DFT results

[r2SCAN] CaMg3Ge2 in C2/m, #12: number of electrons outside the atoms per formula unit = 0.14
[r²SCAN shifted to the HSE06 gap] Rb4BiPu3O12 in I4/mmm: refractive index extrapolated to infinite wavelength = 2.37, high-frequency dielectric constant ε_∞ = 5.62, index of refraction at 589 nm = 2.86, double refraction at long wavelengths = 0.117, birefringence Δn at 589 nm = 0.048, lowest photon energy with direct absorption coefficient α_dir ≥ 1 μm⁻¹ = 2.07 eV
[r2SCAN] pekovite (SrSi2B2O8), at a temperature of 600 K: median mean free path Λ of thermal energy carriers = 16 nm, median phonon group velocity (heat-carrying modes) = 3.6 km/s, median relaxation time of heat-carrying phonons = 3.7 ps
[r²SCAN+rVV10] Bi2Se3 in P21/m: band-gap shift per unit pressure = 21.6 meV/GPa, calculated change in band gap per unit volumetric strain = -0.66 eV, calculated rate of change of the minimum vertical gap with the natural logarithm of volume = 1.87 eV, bulk modulus (K) = 30.4 GPa [experiment: Bi2Se3 (R-3m): bulk modulus 32.9 GPa (powder, equation-of-state fit)]
[r²SCAN+U] MgCoSnO4 in Imma, #74: separation of the two highest valence bands in the VBM spin channel = 0.00 eV
[r2SCAN] NaLaRuH6 in F-43m, #216: harmonic average of the effective mass of holes over crystal directions = 3.125 m_0
[r2SCAN] CaCd2In in Cmcm: ρλ along the worst axis = 28.5 ×10⁻¹⁶ Ω m²
[r2SCAN] La6O8Se in R-3, #148: bulk elastic modulus = 57 GPa
[r²SCAN+rVV10] monoclinic strontium pyroborate (001) with a rhombohedral germanium telluride (11-20) overlayer: work of separation = 0.543 J/m^2, d_min (film–substrate) = 2.03 Å, dipole potential step across the interface = 2.44 eV
[r2SCAN] YInHfTe5 in P21/m, #11: E_f = -1.01 eV per atom
[PBEsol] Na2InBiBr6 in R3, #146: harmonic average of the effective mass of holes over crystal directions = 0.650 m_0, Hill-averaged shear modulus G_H = 4.90 GPa, E_VRH = 13.41 GPa, C11 = 22.33 GPa, C12 = 14.25 GPa
[r2SCAN] Lu4Zr3O12 in P1, #1, small electron polaron: trapping energy = 0.72 eV, level depth from the CBM (E_CBM − E) = 1.89 eV, lattice distortion energy = 1.17 eV
[r²SCAN+U] ZnNiTiO4 in Imma, #74: rms vibrational amplitude of Zn in the a direction at 298 K = 0.078 Å, square root of the b-axis mean-square displacement of Zn at 298 K = 0.074 Å, rms displacement of Zn along c at 298 K = 0.074 Å, rms vibrational amplitude of Ni in the a direction at 298 K = 0.065 Å, square root of the b-axis mean-square displacement of Ni at 298 K = 0.067 Å, rms displacement of Ni along c at 298 K = 0.069 Å
[MACE-MPA-0 (machine-learned potential)] GeCr2VSe4S2 in P1, #1: Hill-averaged shear modulus G_H = 30.34 GPa, E_VRH = 78.22 GPa, largest normal-mode wavenumber at the simulation cell's Brillouin-zone center = 268.4 cm^-1, alloy formation enthalpy from the R3 parent compounds GeCr2VSe6 and GeCr2VS6 = 10.18 meV/atom, Voigt-Reuss-Hill Poisson ratio ν_VRH = 0.289, longitudinal wave speed c_L in a polycrystal = 4.500 km/s
[r2SCAN] Rh2SnSb in P21/m, #11: reflectivity for light of wavelength 450 nm = 47 %, reflectivity for light of wavelength 550 nm = 52 %, reflectivity for light of wavelength 633 nm = 55 %, reflectivity for light of wavelength 650 nm = 55 %
[r²SCAN+rVV10] silver tetracyanoborate (AgBC4N4) in P-43m, #215, ε_biax = +1.6% in the (001) plane, all other strains zero: strong optical absorption onset E_onset at 10 μm⁻¹ = 4.745 eV, reflectance at 589 nm = 5.816 %, index of refraction at 589 nm = 1.636, Im(ñ) at 589 nm = 0.000, index of refraction at 193 nm = 1.654, Im(ñ) at 193 nm = 0.009